Compound; Symmetry; System; Theory; Remark; Result; expt.
YMg3Ga2; Immm; -; r²SCAN; -; bulk modulus B 54 GPa; -
WAl5; R32; +2% biaxial strain in the (10-10) plane; EAM (force field); -; "strain energy 5.124 meV atom⁻¹; average of the two in-plane principal stresses (tension taken as positive) 2.276 GPa"; -
monoclinic C16H16O2; P2_1/c; -; r2SCAN+rVV10; -; "E above hull 169 meV atom⁻¹; E_coh 5.03 eV/atom; ρ 1.36 g cm⁻³"; -
tetragonal SrMg2In4; I4/mmm; -; r²SCAN; -; "nearest-neighbour Mg–Mg distance 2.91 Å; nearest-neighbour In–In distance 3.09 Å; shortest Sr–In bond length 3.41 Å"; -
tetragonal Pt9Ga2Sb; P4/mmm; -; r²SCAN; -; "magnitude of the Sb quadrupole coupling constant 58.7 MHz; highest zero-field quadrupole resonance frequency of the Sb nuclei 17.6 MHz"; -
trigonal Al2TaC3; P-3m1; (10-10) biaxial strain, ε∥ = +2%, ε⊥ = 0; r²SCAN; -; wavenumber of the lowest-lying optical phonon at the Brillouin zone centre (negative if imaginary) -48.95 cm⁻¹; -
orthorhombic Zr3IrPd; Cmcm; -; r²SCAN; -; "elastic stiffness C11 221 GPa; elastic stiffness C12 122 GPa; elastic stiffness C13 134 GPa; elastic stiffness C22 165 GPa; elastic stiffness C23 125 GPa; elastic stiffness C33 220 GPa"; -
melt-quenched amorphous La0.1818Si0.1818O0.6364; -; Ta substitutional on La, site-averaged; HSE06; "this method missed its lab check; a learned potential made the glass"; "vertical CTL (+2 → +1) vs. VBM 5.31 eV; vertical (Franck–Condon) +2 → +1 transition level below the CBM 0.52 eV; vertical CTL (+1 → +2) vs. VBM 2.35 eV; vertical (Franck–Condon) +1 → +2 transition level below the CBM 3.48 eV; vertical CTL (0 → +1) vs. VBM 2.49 eV; vertical (Franck–Condon) 0 → +1 transition level below the CBM 3.35 eV"; -
monoclinic Ca2SnIrO6; P2_1/c; -; r²SCAN; -; net magnetic moment μ 0.00 μB per atom; -
monoclinic MgAlO(PO4); P2_1/c; -; r²SCAN; -; bulk modulus B 105 GPa; -
hexagonal Ti6Sb2S; P-62m; -; r²SCAN; -; "average Bader charge of Ti 0.91 e; average Bader charge of Sb -1.71 e; average Bader charge of S -2.06 e"; -
Mg2IrAg2; I4/mmm; -; r²SCAN; -; "σ_abs/V for a small spherical nanoparticle in water at λ = 400–700 nm 25 μm²/μm³; σ_abs/V for a small spherical nanoparticle in water at λ = 700–1350 nm 4.3 μm²/μm³"; -
triclinic LiAg2PdBr6; P1; -; r2SCAN+rVV10; -; "hole mass 9° off [1−10] 2.7 mₑ; hole mass 16° off [11−1] 4.4 mₑ; hole mass 15° off [111] 7.3 mₑ"; -
trigonal InGa4AlN6; P3m1; -; GFN1-xTB (tight binding); -; wavenumber of the lowest-lying optical phonon at the Brillouin zone centre (negative if imaginary) 45.05 cm⁻¹; -
B3 AlSb(100)/tetragonal InGaSb2(001) [zincblende (100)] heterojunction, lattice match 4; -; -; r2SCAN+rVV10 with HSE06 band edges; not checked against measurements; "valence band offset Ev(AlSb) − Ev(InGaSb2) -0.60 eV; conduction band offset Ec(AlSb) − Ec(InGaSb2) 0.84 eV"; -
Mn5Ge; Cmmm; -; r²SCAN; -; "principal plasma energy ratio ħω_p,mid/ħω_p,max 0.95; solar-weighted absorptance of a planar surface 45 %; luminous transmittance in daylight (10 nm film) 25.1 %; LSPR quality factor −ε′/ε″ (λ = 555 nm) 0.00; reflectivity at 555 nm 49 %; polarised reflectance contrast ΔR at 555 nm 4 points"; -
triclinic LaCuW2O8; P-1; conduction-band electrons; r2SCAN+SOC; -; "peak thermoelectric power factor per relaxation time at 300 K 10 ×10¹⁰ W/(m K² s); peak thermoelectric power factor per relaxation time at 600 K 19 ×10¹⁰ W/(m K² s); peak thermoelectric power factor per relaxation time at 900 K 22 ×10¹⁰ W/(m K² s)"; -
rhombohedral MgPdF6(01-12)/rhombohedral MgTiO3(01-12) stack; -; -; r2SCAN+rVV10; -; "work per unit area to separate the interface into two free surfaces 1.00 J/m2; d_min (film–substrate) 2.03 Å; dipole-induced potential shift at the interface 1.64 eV"; -
orthorhombic Sr2GaAsSe5; Cmc2_1; -; r2SCAN+rVV10; -; "magnitude of the As quadrupole coupling constant 66.9 MHz; highest zero-field quadrupole resonance frequency of the As nuclei 33.6 MHz"; -
Ag4CuSe4; P1; -; r2SCAN+rVV10; -; density of states at the Fermi level 0.30 per eV per atom; -
tetragonal Sc4Co5Al; P4/mmm; -; r²SCAN; -; "main component Vzz of the EFG tensor at Al -0.73 ×10²¹ V/m²; asymmetry parameter η of the Al EFG tensor 0.00; magnitude of the Al quadrupole coupling constant 2.59 MHz; highest zero-field quadrupole resonance frequency of the Al nuclei 0.776 MHz"; -
Sc2Rh5GaB2; P4/mbm; (110) surface, ending in 2 Ga over ScRh2 and, on the other side, ending in ScRh2 over B; r²SCAN; -; "surface energy averaged over both terminations 2.29 J/m2; mean tensile surface stress averaged over in-plane directions 1.8 N/m"; -
antiperovskite Mn4N; Pm-3m; -; LDA; -; net magnetic moment μ 0.33 μB per atom; saturation moment per atom = 0.228 μB (powder, 77 K, Faraday balance)
tetragonal SrZnSbF; P4/nmm; -; r²SCAN; -; "percent expansion of the a axis for 1% volume expansion 0.25; percent expansion of the c axis for 1% volume expansion 0.50"; -
rhombohedral La3YO6; R-3; -; r2SCAN with independent particles and HSE06's gap; -; "Abbe's number 39.8; polarization anisotropy of the absorption onset 0.25 eV; electronic contribution to the relative permittivity at the independent-particle level 3.73; photovoltaic efficiency limit for an absorber thickness of 500 nm 0.0 %; optical absorption coefficient α at 589 nm 0.00 per μm"; -
rhombohedral AuOF; R-3; O-on-F antisite, in equilibrium with the host's decomposition products; r2SCAN with HSE06 band edges; -; midgap formation energy 1.52 eV; -
monoclinic BiInS3; P2_1/m; Pb substitutional on Bi, at the chemical potential limit most favorable to the defect; r2SCAN+rVV10 with HSE06 band edges; -; midgap formation energy 0.33 eV; -
zinc-blende Si0.5Ge0.5; F-43m; As substitutional on Si complexed with a P substitutional on Ge, ordered alloy structure; r²SCAN; "As_Si–P_Ge(+2) can rearrange into a lower defect; As_Si–P_Ge can rearrange into a lower defect"; binding energy ((As_Si-P_Ge)²⁺ from As_Si⁺ + P_Ge⁺, isolated defects minus complex) -0.69 eV; -
orthorhombic ZrFeSi; Pnma; double counting: fixed, kelvin: 600; r2SCAN+DMFT at 600 K with a fixed double counting; -; smaller of the magnetic-ion shares of the valence and conduction band edge states in DMFT, taken as 0 when no gap exists or a wide band sets it 0.00 %; -
Ni3In2; P-3m1; on the lattice of Ag3In2; PBEsol; -; "near-Fermi-level density of states (DOS, window half-width ≈ 0.2 eV) 1.184 states/eV per atom; spin polarization near EF -19.90 %; largest single-site spin moment (m_max) 0.214 μ_B"; -
cubic Ga8As7N; F-43m; N 1s photoelectron line, reference: TiN, in space group 225; r²SCAN; -; "binding energy relative to the Fermi level 397.01 eV; XPS chemical shift -0.16 eV; initial-state term of the binding energy shift ΔEB 0.23 eV; relaxation contribution to the binding energy shift -0.39 eV"; -
hexagonal PdZn2In; P6_3/mmc; -; r²SCAN; -; "plasma frequency ωp 6.69 eV; root-mean-square Fermi velocity 11.1 ×10⁵ m/s; ρλ 12.7 ×10⁻¹⁶ Ω m²; ωp,min 5.30 eV; maximum plasma frequency 7.29 eV; resistivity–mean free path product along the best axis 11.1 ×10⁻¹⁶ Ω m²"; -